Calculated properties

formula	symmetry	system	functional	remark	atomic volume [Å3/atom]	expt.
CuRhNa2H6	No. 164	-	r²SCAN	-	11.1	-
Pt3IrLa2Si4	No. 115	-	r²SCAN	-	18.0	-
C38H38O2	No. 2	-	r2SCAN+rVV10	-	8.6	-
Cd3BeTe4	No. 121	-	PET-OMAD-S (machine-learned potential)	-	30.7	-
MnY2SeS3	No. 166	-	PET-OMat-S (machine-learned potential)	-	25.1	-
CsRbI2O6	No. 6	-	r²SCAN	-	19.7	-
GaLiGe	No. 216	-	LDA	-	17.1	GaLiGe (P63mc): volume = 17.07 Å³/atom (diffraction)
SnAsO4F	No. 12	-	GGA-PBEsol	-	14.4	-
Sr2GaO3Cl	P4/nmm	-	r²SCAN	-	15.7	-
Ni20Mg3P6	No. 225	-	r²SCAN	-	11.5	-
TlVF6	R-3	-	GGA-PBEsol	-	17.6	-
Pd5YCaAs2	No. 123	-	r²SCAN	-	17.9	-
W3Fe	Cmmm	-	r²SCAN	-	14.9	-
Cs2IrCl6 (cesium hexachloroiridate(IV))	No. 225	-	r2SCAN+rVV10	-	28.7	-
SnCs2Cl5Br	No. 107	-	PBEsol+D3	-	30.9	-
BeCu2GeSe4	I-42m	-	SOGGA	-	19.8	-
ZnO	P3m1	+1.2% biaxial strain in the (0001) plane	PET-OMAD-S (machine-learned potential)	-	12.0	unstrained ZnO (P63mc): volume = 11.80 Å³/atom (diffraction)
HfTeS	No. 156	-	r2SCAN+rVV10	-	26.6	-
Ni3Rh	No. 139	-	AM05	-	11.2	-
Nb6C2ON3	No. 8	-	MACE-MPA-0 (machine-learned potential)	doubtful: it relaxed to a cell whose proportions differ from the given one's by over 8%	11.8	-
SrAl2O4	P6322	-	r²SCAN	-	14.0	SrAl2O4 (P21): volume = 13.71 Å³/atom (diffraction)
Al5Cu3Ag2	No. 8	-	PET-OMAD-S (machine-learned potential)	-	15.0	-
CrPdTe6	No. 2	-	r2SCAN+rVV10	-	27.0	-
BiScO3	R3c	-	HSE	-	13.9	BiScO3 (C2): volume = 13.73 Å³/atom (diffraction)